Simulation summary

ilmenite-type manganese metatitanate (MnTiO3) by r2SCAN+U -> molar heat capacity at constant volume at 50 K 10.0 J/(mol K), molar heat capacity at constant volume at 100 K 35.0 J/(mol K), molar heat capacity at constant volume at 200 K 75.0 J/(mol K), molar heat capacity at constant volume at 298 K 95.5 J/(mol K), molar heat capacity at constant volume at 600 K 116.0 J/(mol K), molar heat capacity at constant volume at 1000 K 121.5 J/(mol K); vs expt.: heat capacity = 99.82 J/(mol K) (298 K)
monoclinic Y6IrSe5 (space group C2/m) by DFT (r2SCAN) -> energy above the convex hull 0.0 meV atom⁻¹, E_coh per atom 5.60 eV atom⁻¹, electronic density of states at the Fermi level N(EF) 0.58 per eV per atom, γ_band 16.4 mJ/(mol K²), ρ 6.27 g/cm^3, heat of formation with spin-orbit effects included -1.892 eV atom⁻¹
trigonal HfVBr6 (space group P-31m) by r2SCAN+U+rVV10 -> molar heat capacity at constant volume at 50 K 88.8 J/(mol K), molar heat capacity at constant volume at 100 K 148.0 J/(mol K), molar heat capacity at constant volume at 200 K 183.2 J/(mol K), molar heat capacity at constant volume at 298 K 192.0 J/(mol K), molar heat capacity at constant volume at 600 K 197.6 J/(mol K), molar heat capacity at constant volume at 1000 K 199.2 J/(mol K)
monoclinic BaSr2Mn2Si4O14 (space group C2) by r2SCAN+U -> molar heat capacity at constant volume at 50 K 60 J/(mol K), molar heat capacity at constant volume at 100 K 163 J/(mol K), molar heat capacity at constant volume at 200 K 310 J/(mol K), molar heat capacity at constant volume at 298 K 398 J/(mol K), molar heat capacity at constant volume at 600 K 511 J/(mol K), molar heat capacity at constant volume at 1000 K 547 J/(mol K)
tetragonal HgTl2Pb2 (space group I4/mmm) by DFT (r2SCAN) -> energy above the convex hull 8 meV atom⁻¹, E_coh per atom 2.07 eV atom⁻¹, electronic density of states at the Fermi level N(EF) 0.39 per eV per atom, γ_band 4.60 mJ/(mol K²), ρ 11.38 g/cm^3, heat of formation with spin-orbit effects included -0.018 eV atom⁻¹
CoSi (space group C2/m) by DFT (r2SCAN) -> lowest zone-center optical phonon frequency (negative if imaginary) 207.3 cm^-1, mean coefficient of linear thermal expansion at T = 300 K 8.691 ppm/K, average Grüneisen parameter at 300 K 1.804, Cp(300 K) 43.46 J/(mol K), absolute entropy at 298.15 K 41.42 J/(mol K); vs expt.: CoSi (P213): linear thermal expansion coefficient = 9.8 10⁻⁶/K (300 K, dilatometry), heat capacity = 10.6 cal/(mol K) (293 K), standard entropy = 10.2 cal/(mol K) (298 K)
cubic TaCuCo4 (space group F-43m) by PBEsol+DMFT -> electronic specific heat coefficient 42.792 mJ/(mol K²)
tetragonal La3YSn12 (space group P4/mmm) by DFT (r2SCAN) -> energy above the convex hull 20 meV atom⁻¹, E_coh per atom 3.96 eV atom⁻¹, electronic density of states at the Fermi level N(EF) 0.64 per eV per atom, γ_band 24.2 mJ/(mol K²), ρ 7.37 g/cm^3, heat of formation with spin-orbit effects included -0.521 eV atom⁻¹
tetragonal Hf2TiGa (space group P4/mmm) by DFT (r2SCAN) -> energy above the convex hull 106 meV atom⁻¹, E_coh per atom 5.33 eV atom⁻¹, electronic density of states at the Fermi level N(EF) 0.74 per eV per atom, γ_band 7.00 mJ/(mol K²), ρ 10.6 g/cm^3, heat of formation with spin-orbit effects included -0.268 eV atom⁻¹
SrLa2Sb2 (space group P4/mbm) by r2SCAN+rVV10 -> energy above the convex hull 42 meV atom⁻¹, E_coh per atom 4.43 eV atom⁻¹, electronic density of states at the Fermi level N(EF) 0.31 per eV per atom, γ_band 3.70 mJ/(mol K²), ρ 6.01 g/cm^3, heat of formation with spin-orbit effects included -1.237 eV atom⁻¹
Cr5S4 (space group I4/m), on the lattice of V5S4 by PBEsol+DMFT -> electronic specific heat coefficient 111.15 mJ/(mol K²)
Cs3NiF7 (space group P4/mbm) by r2SCAN+U -> molar heat capacity at constant volume at 50 K 98 J/(mol K), molar heat capacity at constant volume at 100 K 153 J/(mol K), molar heat capacity at constant volume at 200 K 210 J/(mol K), molar heat capacity at constant volume at 298 K 236 J/(mol K), molar heat capacity at constant volume at 600 K 263 J/(mol K), molar heat capacity at constant volume at 1000 K 271 J/(mol K)
tetragonal Ni12RhGe3 (space group P4/mmm) by DFT (r2SCAN) -> energy above the convex hull 48 meV atom⁻¹, E_coh per atom 4.71 eV atom⁻¹, electronic density of states at the Fermi level N(EF) 0.77 per eV per atom, γ_band 29.1 mJ/(mol K²), ρ 9.52 g/cm^3
monoclinic LiLaYAuO6 (space group P21), element: Au by r2SCAN, harmonic, at constant volume -> r2SCAN harmonic phonon heat capacity at 298 K 197 J/(mol K)
trigonal Li7Mg2 (space group P-31m) by r2SCAN, harmonic -> r2SCAN ratio of the top to the bottom of the first phonon gap (1 if gapless) 1, vibrational zero-point energy at the r²SCAN level 40.9 meV atom⁻¹, entropy of lattice vibrations at 298 K at the r2SCAN level 239.4 J/(mol K)
orthorhombic ErCoZn (space group Imma) by PBEsol+DMFT -> electronic specific heat coefficient 6.192 mJ/(mol K²)